ScHf2Zr4 intermetallic [#166] by r2SCAN (remark: metallic, and in good metals electrons carry most of the heat) -> ratio of bulk to shear moduli (K/G) 2.08, longitudinal wave speed cL 4.38 km/s, transverse speed of sound 2.37 km/s, Debye-averaged speed of sound 2.64 km/s, T_Debye 275 K, amorphous limit of the lattice thermal conductivity 0.62 W/(m K)
K2TlPaSe4 [P2/m] by r²SCAN+rVV10 -> ratio of bulk to shear moduli (K/G) 1.72, longitudinal wave speed cL 3.13 km/s, transverse speed of sound 1.79 km/s, Debye-averaged speed of sound 1.99 km/s, T_Debye 188 K, amorphous limit of the lattice thermal conductivity 0.38 W/(m K)
YSiO2N [Cmcm] by r2SCAN -> ratio of bulk to shear moduli (K/G) 1.85, longitudinal wave speed cL 7.52 km/s, transverse speed of sound 4.22 km/s, Debye-averaged speed of sound 4.69 km/s, T_Debye 595 K, amorphous limit of the lattice thermal conductivity 1.6 W/(m K)
magnesium nickel oxide MgNi2O3 [#71] by r²SCAN+U -> ratio of bulk to shear moduli (K/G) 1.67, longitudinal wave speed cL 7.86 km/s, transverse speed of sound 4.53 km/s, Debye-averaged speed of sound 5.03 km/s, T_Debye 715 K, amorphous limit of the lattice thermal conductivity 2.1 W/(m K)
barium magnesium palladium antimonide Ba2MgPd3Sb4 [#115] by r²SCAN+rVV10 (remark: metallic, and in good metals electrons carry most of the heat) -> ratio of bulk to shear moduli (K/G) 2.46, longitudinal wave speed cL 3.88 km/s, transverse speed of sound 1.99 km/s, Debye-averaged speed of sound 2.23 km/s, T_Debye 227 K, amorphous limit of the lattice thermal conductivity 0.51 W/(m K)
Th2CCl3 [#12] by r²SCAN+rVV10 -> ratio of bulk to shear moduli (K/G) 1.84, longitudinal wave speed cL 3.20 km/s, transverse speed of sound 1.80 km/s, Debye-averaged speed of sound 2.00 km/s, T_Debye 202 K, amorphous limit of the lattice thermal conductivity 0.44 W/(m K)
CrRh2Zn [P4/mmm] by r2SCAN (remark: metallic, and in good metals electrons carry most of the heat) -> ratio of bulk to shear moduli (K/G) 2.46, longitudinal wave speed cL 5.56 km/s, transverse speed of sound 2.85 km/s, Debye-averaged speed of sound 3.20 km/s, T_Debye 400 K, amorphous limit of the lattice thermal conductivity 1.1 W/(m K)
delafossite CuFeO2 [R-3m] by r²SCAN+U -> ratio of bulk to shear moduli (K/G) 3.06, longitudinal wave speed cL 6.48 km/s, transverse speed of sound 3.09 km/s, Debye-averaged speed of sound 3.48 km/s, T_Debye 460 K, amorphous limit of the lattice thermal conductivity 1.4 W/(m K)
calcium palladium silicide Ca2Pd6Si3 [#189] by r2SCAN (remark: metallic, and in good metals electrons carry most of the heat) -> ratio of bulk to shear moduli (K/G) 2.76, longitudinal wave speed cL 4.97 km/s, transverse speed of sound 2.45 km/s, Debye-averaged speed of sound 2.76 km/s, T_Debye 315 K, amorphous limit of the lattice thermal conductivity 0.81 W/(m K)
Ag2ZnSnTe4 [I-4] by r²SCAN+rVV10 -> ratio of bulk to shear moduli (K/G) 3.04, longitudinal wave speed cL 3.35 km/s, transverse speed of sound 1.60 km/s, Debye-averaged speed of sound 1.80 km/s, T_Debye 169 K, amorphous limit of the lattice thermal conductivity 0.36 W/(m K)
Ca2CrVO7 [Cm] by r²SCAN+U -> ratio of bulk to shear moduli (K/G) 2.63, longitudinal wave speed cL 6.27 km/s, transverse speed of sound 3.15 km/s, Debye-averaged speed of sound 3.53 km/s, T_Debye 430 K, amorphous limit of the lattice thermal conductivity 1.2 W/(m K)
SrY4Rh5 intermetallic [#123] by r2SCAN (remark: metallic, and in good metals electrons carry most of the heat) -> ratio of bulk to shear moduli (K/G) 3.02, longitudinal wave speed cL 4.28 km/s, transverse speed of sound 2.05 km/s, Debye-averaged speed of sound 2.31 km/s, T_Debye 251 K, amorphous limit of the lattice thermal conductivity 0.62 W/(m K)
ScTiRh2 intermetallic [#123] by r2SCAN (remark: metallic, and in good metals electrons carry most of the heat) -> ratio of bulk to shear moduli (K/G) 2.91, longitudinal wave speed cL 5.55 km/s, transverse speed of sound 2.70 km/s, Debye-averaged speed of sound 3.03 km/s, T_Debye 360 K, amorphous limit of the lattice thermal conductivity 0.97 W/(m K)
ZrFe5 [P6/mmm] by r2SCAN (remark: metallic, and in good metals electrons carry most of the heat) -> ratio of bulk to shear moduli (K/G) 1.78, longitudinal wave speed cL 5.99 km/s, transverse speed of sound 3.39 km/s, Debye-averaged speed of sound 3.77 km/s, T_Debye 467 K, amorphous limit of the lattice thermal conductivity 1.2 W/(m K)
magnesium molybdenum boride MgMoB4 [#191] by r2SCAN (remark: metallic, and in good metals electrons carry most of the heat) -> ratio of bulk to shear moduli (K/G) 1.12, longitudinal wave speed cL 9.68 km/s, transverse speed of sound 6.18 km/s, Debye-averaged speed of sound 6.79 km/s, T_Debye 970 K, amorphous limit of the lattice thermal conductivity 2.8 W/(m K)
uranium tetraboride [#127] by r2SCAN (remark: metallic, and in good metals electrons carry most of the heat) -> ratio of bulk to shear moduli (K/G) 0.97, longitudinal wave speed cL 6.87 km/s, transverse speed of sound 4.52 km/s, Debye-averaged speed of sound 4.95 km/s, T_Debye 682 K, amorphous limit of the lattice thermal conductivity 1.9 W/(m K); vs expt.: Debye temperature 686.4 K (polycrystal, from elastic constants, resonant ultrasound)